Computed values

r²SCAN+U run on K₄Ba₃V₄O₁₅ (R-3m) finished: ρ = 3.37 g/cc
DFT-PBEsol run on AgInTe₂ (I-42d) finished: elastic tensor component C44 = 20.14 GPa, ν_VRH = 0.354, aggregate compressional wave velocity VP = 3.258 km s⁻¹, transverse sound velocity vt of the polycrystalline aggregate = 1.548 km s⁻¹, elastic Debye temperature θD = 161.7 K [expt.: longitudinal speed of sound = 3.125 km/s (polycrystal, 295 K, ultrasonic pulse-echo), transverse speed of sound = 1.516 km/s (diamond-like, ceramic, ultrasonic resonance interference), Debye temperature = 156 K (chalcopyrite, calorimetric, 0 K value, low-temperature specific heat)]
DFT-PBE run on GdZnSi (P-6m2) finished: net spin moment = 2.4 Bohr magnetons per atom
rev-vdW-DF2 run on BC₃ (R-3m) finished: ρ = 1.93 g/cc, total density of states (TDOS) at EF = 0.06 per eV per atom
DFT-r2SCAN run on RaAc₂S₄ (I-42d) finished: average volume per atom = 28 A^3/atom
r²SCAN+rVV10 run on NH4CoF3 (I4/mcm) finished: largest atom-resolved magnetic moment = 2.56 Bohr magnetons, μ0M = 0.00 T, energy by which FM order is favored over the best competing order = -61 meV per magnetic atom
PBE+D3(BJ) run on HfTe₂ (P-3m1), 2D slab, N = 3 layers finished: cleavage energy Ecl = 0.5 J m-2
DFT-PBEsol run on Sr₂YTaO₆ (I4/m) finished: lowest zone-center optical phonon frequency (negative if imaginary) = -96.88 cm^-1
DFT-PBE run on NiRuAl2 (Fm-3m) (remark: doubtful: it includes the strain energy of another functional's geometry) finished: mixing enthalpy with respect to Pm-3m RuAl and Pm-3m NiAl = -28.71 meV per atom
optB88-vdW run on YGaN₂ (P-4m2), external pressure of 5 GPa finished: calculated minimum vertical band gap = 1.786 eV
r²SCANh run on NaLi₃O₂ (Ibam) finished: calculated Eg = 5.5 eV
MACE-MPA-0 (machine-learned potential) run on body-centered cubic K, ε_[110] = -1%, uniaxial finished: energy relative to the unstrained structure = 0.081 meV per atom, uniaxial tensile stress (negative in compression) = -0.034 GPa